crystal & symmetry & system & functional & remark & result & observed \\
\hline
SrBiO3 & R3 & - & r²SCAN & - & phonon contribution to the entropy (T = 50 K) 14.5 J/(mol K); phonon contribution to the entropy (T = 100 K) 42.5 J/(mol K); phonon contribution to the entropy (T = 200 K) 94.0 J/(mol K); phonon contribution to the entropy (T = 298 K) 133.5 J/(mol K); phonon contribution to the entropy (T = 600 K) 213.5 J/(mol K); phonon contribution to the entropy (T = 1000 K) 275.5 J/(mol K) & - \\
A15 IrV$_{3}$ & - & +3.6% biaxial strain in the (111) plane & PBEsol+DMFT & - & electronic specific heat coefficient 9.432 mJ/(mol K²) & - \\
AgNi$_{4}$Ir & P3m1, No. 156 & - & PBEsol+DMFT & - & electronic specific heat coefficient 79.02 mJ/(mol K²) & - \\
AlScSiO$_{5}$ & P2$_{1}$/c, No. 14 & - & PET-MAD, harmonic, on a structure that the potential relaxed and DFT didn't & - & edge ratio ν$_{high}$/ν$_{low}$ of the lowest-lying vibrational band gap predicted by an ML potential (1 for a gapless spectrum) 1.03; MLIP zero-point energy E$_{ZPE}$ 87.7 meV/atom; harmonic lattice entropy at 298 K from ML force field phonons 120.0 J/(mol K) & - \\
Ti$_{4}$La$_{3}$O$_{12}$ & Im$\bar{3}$, No. 204 & - & r2SCAN, harmonic & - & upper-to-lower edge frequency ratio of the lowest phonon band gap (r2SCAN, 1 if no gap) 1; zero-point energy E$_{ZP}$ from r2SCAN phonons 61.2 meV/atom; r²SCAN-calculated S$_{vib}$ at 298 K 399 J/(mol K) & - \\
MnAlO$_{5}$P & P2$_{1}$/c, No. 14 & - & r2SCAN+U & - & phonon contribution to the entropy (T = 50 K) 8.0 J/(mol K); phonon contribution to the entropy (T = 100 K) 31.2 J/(mol K); phonon contribution to the entropy (T = 200 K) 84.0 J/(mol K); phonon contribution to the entropy (T = 298 K) 129.6 J/(mol K); phonon contribution to the entropy (T = 600 K) 236.8 J/(mol K); phonon contribution to the entropy (T = 1000 K) 329.6 J/(mol K) & - \\
SrMg2Ni9 & R-3m & - & r²SCAN & - & energy above the hull (EAH) 33 meV/atom; E$_{coh}$ 3.98 eV per atom; DOS at E$_{F}$ 0.78 per eV per atom; γ$_{band}$ 22.0 mJ/(mol K²); theoretical density 6.85 g cm⁻³ & - \\
M'-TaLuO$_{4}$ & - & - & GGA-PBEsol & - & average linear thermal expansion coefficient at 300 K 9.263 10⁻⁶/K; average Grüneisen parameter at 300 K 1.436; heat capacity C$_{p}$ at 300 K 115.68 J/(mol K); entropy at 298.15 K 122.04 J/(mol K) & - \\
PtRhLa$_{2}$ & Amm2, No. 38 & - & r²SCAN & - & energy above the hull (EAH) 7 meV/atom; E$_{coh}$ 5.78 eV per atom; DOS at E$_{F}$ 0.51 per eV per atom; γ$_{band}$ 4.76 mJ/(mol K²); theoretical density 9.79 g cm⁻³; formation enthalpy with spin-orbit coupling -1.014 eV per atom & - \\
GaAu$_{4}$Hf & Cmmm, No. 65 & - & r²SCAN & - & energy above the hull (EAH) 40 meV/atom; E$_{coh}$ 4.19 eV per atom; DOS at E$_{F}$ 0.22 per eV per atom; γ$_{band}$ 3.12 mJ/(mol K²); theoretical density 16.25 g cm⁻³; formation enthalpy with spin-orbit coupling -0.392 eV per atom & - \\
IrLaO$_{3}$ & Pnma, No. 62 & - & r²SCAN & - & phonon contribution to the entropy (T = 50 K) 9.5 J/(mol K); phonon contribution to the entropy (T = 100 K) 32.5 J/(mol K); phonon contribution to the entropy (T = 200 K) 77.5 J/(mol K); phonon contribution to the entropy (T = 298 K) 114.5 J/(mol K); phonon contribution to the entropy (T = 600 K) 192.0 J/(mol K); phonon contribution to the entropy (T = 1000 K) 253.0 J/(mol K) & - \\
Al$_{2}$IrMg & Cmcm, No. 63 & - & r²SCAN & - & energy above the hull (EAH) 58 meV/atom; E$_{coh}$ 4.63 eV per atom; DOS at E$_{F}$ 0.36 per eV per atom; γ$_{band}$ 3.44 mJ/(mol K²); theoretical density 6.62 g cm⁻³; formation enthalpy with spin-orbit coupling -0.617 eV per atom & - \\
PdMn$_{4}$V$_{5}$ & P4/mmm, No. 123 & - & r²SCAN & - & energy above the hull (EAH) 64 meV/atom; E$_{coh}$ 4.22 eV per atom; DOS at E$_{F}$ 0.74 per eV per atom; γ$_{band}$ 17.5 mJ/(mol K²); theoretical density 7.09 g cm⁻³ & - \\
GaMn$_{4}$Se$_{8}$ & F$\bar{4}$3m, No. 216 & - & r²SCAN & - & energy above the hull (EAH) 24 meV/atom; E$_{coh}$ 3.49 eV per atom; DOS at E$_{F}$ 0.24 per eV per atom; γ$_{band}$ 7.3 mJ/(mol K²); theoretical density 5.32 g cm⁻³ & - \\
Al$_{6}$GaZn$_{5}$ & P2/m, No. 10 & - & r²SCAN & - & energy above the hull (EAH) 55 meV/atom; E$_{coh}$ 2.59 eV per atom; DOS at E$_{F}$ 0.30 per eV per atom; γ$_{band}$ 8.5 mJ/(mol K²); theoretical density 4.99 g cm⁻³ & - \\
TiRbSe$_{2}$ & C2/c, No. 15 & - & PBEsol+DMFT & - & electronic specific heat coefficient 24.340 mJ/(mol K²) & - \\
Fr$_{3}$PoF$_{8}$ & I$\bar{4}$2m, No. 121 & - & r²SCAN & - & energy above the hull (EAH) 0.0 meV/atom; DOS at E$_{F}$ 0.04 per eV per atom; γ$_{band}$ 1.1 mJ/(mol K²); theoretical density 6.58 g cm⁻³; formation enthalpy with spin-orbit coupling -2.485 eV per atom & - \\
VHf2Se6 & P-31m & - & PBEsol+DMFT & - & electronic specific heat coefficient 48.942 mJ/(mol K²) & - \\
rocksalt KCl & Fm$\bar{3}$m, No. 225 & - & DFT-LDA & - & average linear thermal expansion coefficient at 300 K 29.59 10⁻⁶/K; average Grüneisen parameter at 300 K 1.527; heat capacity C$_{p}$ at 300 K 50.18 J/(mol K); entropy at 298.15 K 78.00 J/(mol K) & linear thermal expansion coefficient 37.1 10⁻⁶/K (300 K), Grüneisen parameter 1.45 (295 K, quoted experimental value), heat capacity 51.3 J/(mol K) (298 K), standard entropy 82.59 J/(mol K) (sylvite, 298 K) \\
amorphous GeAsTe (atomic ratio Ge:As:Te = 11:16:73) & - & - & r2SCAN+rVV10 & a learned potential made the glass & vibrational entropy at 300 K 5.82 k_B per atom; ZPE 19.4 meV/atom & - \\
SnPd$_{2}$Sr$_{5}$ & I4/mcm, No. 140 & - & r²SCAN & - & energy above the hull (EAH) 14 meV/atom; E$_{coh}$ 3.16 eV per atom; DOS at E$_{F}$ 0.58 per eV per atom; γ$_{band}$ 10.96 mJ/(mol K²); theoretical density 4.79 g cm⁻³; formation enthalpy with spin-orbit coupling -0.602 eV per atom & - \\
BiLuO$_{3}$ & R3c, No. 161 & - & r²SCAN & - & phonon contribution to the entropy (T = 50 K) 16.5 J/(mol K); phonon contribution to the entropy (T = 100 K) 44.5 J/(mol K); phonon contribution to the entropy (T = 200 K) 94.5 J/(mol K); phonon contribution to the entropy (T = 298 K) 133.5 J/(mol K); phonon contribution to the entropy (T = 600 K) 213.0 J/(mol K); phonon contribution to the entropy (T = 1000 K) 274.5 J/(mol K) & - \\
ZnHf$_{2}$N & P6$_{3}$/mmc, No. 194 & - & r²SCAN & - & energy above the hull (EAH) 96 meV/atom; E$_{coh}$ 5.79 eV per atom; DOS at E$_{F}$ 0.37 per eV per atom; γ$_{band}$ 3.48 mJ/(mol K²); theoretical density 11.67 g cm⁻³; formation enthalpy with spin-orbit coupling -1.039 eV per atom & - \\
AlCuNb & Amm2, No. 38 & - & r²SCAN & - & energy above the hull (EAH) 35 meV/atom; E$_{coh}$ 4.97 eV per atom; DOS at E$_{F}$ 0.46 per eV per atom; γ$_{band}$ 3.27 mJ/(mol K²); theoretical density 6.98 g cm⁻³ & - \\
Cu$_{3}$PtSr$_{2}$ & Pmm2, No. 25 & - & r²SCAN & - & energy above the hull (EAH) 60 meV/atom; E$_{coh}$ 3.80 eV per atom; DOS at E$_{F}$ 0.35 per eV per atom; γ$_{band}$ 4.98 mJ/(mol K²); theoretical density 7.00 g cm⁻³; formation enthalpy with spin-orbit coupling -0.286 eV per atom & - \\
Pd2NiTe2 & Ibam & (010) surface, 5.6 Å film & PBEsol+DMFT & - & electronic specific heat coefficient 8.695 mJ/(mol K²) & - \\
AlScZn$_{3}$O$_{6}$ & R3m, No. 160 & - & first-order quasi-harmonic phonons in HSE06 (with r2SCAN's k-mesh correction) & - & HSE06 bulk modulus (Reuss average) at 300 K 166.0 GPa; coefficient of linear thermal expansion α$_{L}$ at 300 K, averaged over directions (HSE06 hybrid functional) 5.5 10⁻⁶/K; thermodynamic Grüneisen parameter at 300 K calculated with the HSE06 hybrid functional 1.00; C$_{p}$(300 K) from HSE06 209 J/(mol K); isochoric temperature derivative of pressure at 300 K from the HSE06 hybrid functional 2.78 MPa/K; HSE06 equilibrium volume at 300 K with phonon contributions 11.33 Å³ per atom & - \\
Al$_{2}$GaTi$_{5}$ & I4/mmm, No. 139 & - & r²SCAN & - & energy above the hull (EAH) 29 meV/atom; E$_{coh}$ 4.57 eV per atom; DOS at E$_{F}$ 0.92 per eV per atom; γ$_{band}$ 17.36 mJ/(mol K²); theoretical density 4.68 g cm⁻³ & - \\
MnNb$_{4}$Si$_{3}$ & I4/mcm, No. 140 & - & r²SCAN & - & energy above the hull (EAH) 23 meV/atom; E$_{coh}$ 6.03 eV per atom; DOS at E$_{F}$ 0.31 per eV per atom; γ$_{band}$ 5.84 mJ/(mol K²); theoretical density 6.94 g cm⁻³ & - \\
Ag$_{5}$Y$_{2}$ & Ibam, No. 72 & - & r²SCAN & - & energy above the hull (EAH) 50 meV/atom; E$_{coh}$ 3.46 eV per atom; DOS at E$_{F}$ 0.65 per eV per atom; γ$_{band}$ 10.78 mJ/(mol K²); theoretical density 8.06 g cm⁻³ & - \\
BaCuAsS4 & I-4 & - & r2SCAN+rVV10 & - & phonon contribution to the entropy (T = 50 K) 39.2 J/(mol K); phonon contribution to the entropy (T = 100 K) 95.2 J/(mol K); phonon contribution to the entropy (T = 200 K) 182.0 J/(mol K); phonon contribution to the entropy (T = 298 K) 243.6 J/(mol K); phonon contribution to the entropy (T = 600 K) 359.8 J/(mol K); phonon contribution to the entropy (T = 1000 K) 447.3 J/(mol K) & - \\
Au$_{2}$RhLu & P4/mmm, No. 123 & - & PBEsol+DMFT & - & electronic specific heat coefficient 1.256 mJ/(mol K²) & - \\